1. CaAl2S4 (calcium aluminum sulfide) (space group I-4, #82): PET-OMat-S (machine-learned potential) (remark: doubtful: it relaxed to a cell whose proportions differ from the given one's by over 8%) VRH shear modulus G 12.70 GPa, Young's modulus E in the Hill approximation 32.78 GPa, single-crystal elastic constant C11 73.23 GPa, single-crystal elastic constant C12 21.96 GPa, single-crystal elastic constant C13 21.02 GPa, single-crystal elastic constant C33 19.50 GPa
2. CaZnO2 (calcium zinc oxide) (space group I4_1/amd, #141): SevenNet-0 (machine-learned potential) VRH shear modulus G 48.13 GPa, Young's modulus E in the Hill approximation 127.2 GPa, single-crystal elastic constant C11 165.7 GPa, single-crystal elastic constant C12 62.51 GPa, single-crystal elastic constant C13 98.58 GPa, single-crystal elastic constant C33 271.4 GPa
3. Hf2Ge2PI (space group P4mm, #99), lattice fixed to that of Hf2Si2PI: GGA-PBE VRH shear modulus G 51.46 GPa, Young's modulus E in the Hill approximation 123.8 GPa, single-crystal elastic constant C11 214.0 GPa, single-crystal elastic constant C12 68.09 GPa, single-crystal elastic constant C13 38.23 GPa, single-crystal elastic constant C33 55.49 GPa
4. Nb (space group Im-3m, #229): r²SCAN (remark: doubtful) VRH shear modulus G 26.75 GPa, Young's modulus E in the Hill approximation 76.37 GPa, ν_H 0.428, polycrystalline P-wave velocity 4.968 km/s, polycrystalline transverse sound velocity 1.767 km/s, elastic Debye temperature θ_D 228.1 K [experiment: shear modulus 39 GPa (bcc), Young's modulus 104 GPa (bcc, polycrystal, 298 K, commercial purity), Poisson's ratio 0.397 (bcc, 298 K), longitudinal speed of sound 5.1 km/s (298 K), transverse speed of sound 2.039 km/s (bcc, polycrystal, textured, <110> along BD), Debye temperature 275 K (bcc, calorimetric, approximate)]
5. CsNa3Cl4 (space group Pm-3m): GGA-PBEsol VRH shear modulus G 9.79 GPa, Young's modulus E in the Hill approximation 25.23 GPa, highest zone-center phonon frequency of the computed cell 229.6 cm-1, ν_H 0.288, polycrystalline P-wave velocity 3.680 km/s, polycrystalline transverse sound velocity 2.007 km/s
6. NbC (niobium carbide) (space group P6_3/mmc, #194): PET-MAD-S 1.6 (machine-learned potential) VRH shear modulus G 148.2 GPa, Young's modulus E in the Hill approximation 382.6 GPa, single-crystal elastic constant C11 474.0 GPa, single-crystal elastic constant C12 180.0 GPa, single-crystal elastic constant C13 201.5 GPa, single-crystal elastic constant C33 661.7 GPa [experiment: NbC (Fm-3m): shear modulus 167 GPa (average shear modulus), Young's modulus 488 GPa (room-temperature experiment of Brown et al. 1966)]
7. wurtzite ZnS: GGA-PBEsol VRH shear modulus G 33.88 GPa, Young's modulus E in the Hill approximation 88.96 GPa, single-crystal elastic constant C11 127.0 GPa, single-crystal elastic constant C12 60.75 GPa, single-crystal elastic constant C13 46.94 GPa [experiment: shear modulus 33.3 GPa (single crystal), Young's modulus 87.3 GPa (single crystal), C11 122 GPa (single crystal, ultrasonic), C12 66.3 GPa, C13 50.9 GPa]
8. ZrSiC2 (space group P3m1), -1.5% biaxial strain in the (0001) plane: GGA-PBEsol VRH shear modulus G 46.60 GPa, Young's modulus E in the Hill approximation 128.3 GPa, single-crystal elastic constant C11 289.4 GPa, single-crystal elastic constant C12 93.70 GPa, single-crystal elastic constant C13 135.1 GPa
9. ordered Zr0.5Ti0.5C (space group P4/mmm, #123): PET-OMAD-S (machine-learned potential) VRH shear modulus G 145.1 GPa, Young's modulus E in the Hill approximation 358.0 GPa, highest zone-center phonon frequency of the computed cell 632.1 cm-1, ΔH_mix relative to ZrC (Fm-3m) and TiC (Fm-3m) 97.15 meV atom⁻¹, ν_H 0.233, polycrystalline P-wave velocity 8.385 km/s
10. fluorite CaF2: GGA-PBEsol VRH shear modulus G 42.02 GPa, Young's modulus E in the Hill approximation 108.6 GPa, single-crystal elastic constant C11 165.9 GPa, single-crystal elastic constant C12 48.15 GPa, single-crystal elastic constant C44 33.42 GPa [experiment: shear modulus 42 GPa (cubic, polycrystal, 293 K), Young's modulus 98.6 GPa (298 K, Irtran 3), C11 164.4 GPa (cubic, single crystal, 298 K), C12 47 GPa (single crystal, 298 K), C44 33.7 GPa (cubic, single crystal)]
11. 2H-SnS2 (space group P-3m1, #164), -0.75% (0001) biaxial strain: PBE+D3(BJ) VRH shear modulus G 23.44 GPa, Young's modulus E in the Hill approximation 58.10 GPa, single-crystal elastic constant C11 132.7 GPa, single-crystal elastic constant C12 35.07 GPa, single-crystal elastic constant C13 13.72 GPa, single-crystal elastic constant C33 30.90 GPa [experiment: unstrained SnS2 (2H (also labelled 1T), trigonal berndtite, P-3m1): C33 39 GPa (single crystal, 295 K, rho*v_L^2 from time-domain Brillouin scattering velocity)]
12. WRu2In intermetallic (space group Fm-3m, #225): PET-MAD-S 1.6 (machine-learned potential) (remark: doubtful: the cell is unstable against strain in DFT) VRH shear modulus G 52.24 GPa, Young's modulus E in the Hill approximation 145.6 GPa, single-crystal elastic constant C11 256.4 GPa, single-crystal elastic constant C12 214.7 GPa, single-crystal elastic constant C44 94.88 GPa, ν_H 0.394
13. ordered KMgSb0.5P0.5 (space group Imma, #74): PET-OMAD-S (machine-learned potential) VRH shear modulus G 16.23 GPa, Young's modulus E in the Hill approximation 39.80 GPa, highest zone-center phonon frequency of the computed cell 313.1 cm-1, ΔH_mix relative to KMgSb (P4/nmm) and KMgP (P4/nmm) 16 meV atom⁻¹, ν_H 0.226, polycrystalline P-wave velocity 4.082 km/s
14. YLi2B2C (space group I4/mmm, #139): PET-OMat-S (machine-learned potential) VRH shear modulus G 38.13 GPa, Young's modulus E in the Hill approximation 98.78 GPa, single-crystal elastic constant C11 139.0 GPa, single-crystal elastic constant C12 113.6 GPa, single-crystal elastic constant C13 12.07 GPa, single-crystal elastic constant C33 177.0 GPa
15. Li8Cd4SnPd3 intermetallic (space group Pm-3m, #221): MACE-MPA-0 (machine-learned potential) VRH shear modulus G 13.35 GPa, Young's modulus E in the Hill approximation 36.31 GPa, highest zone-center phonon frequency of the computed cell 369.5 cm-1, ΔH_mix relative to Li2CdPd (Fm-3m) and Li2CdSn (Fm-3m) 10.54 meV atom⁻¹, ν_H 0.360
16. cubic Li2S, P = 10 GPa: GGA-PBEsol VRH shear modulus G 41.65 GPa, Young's modulus E in the Hill approximation 106.1 GPa, single-crystal elastic constant C11 126.1 GPa, single-crystal elastic constant C12 53.93 GPa, single-crystal elastic constant C44 45.86 GPa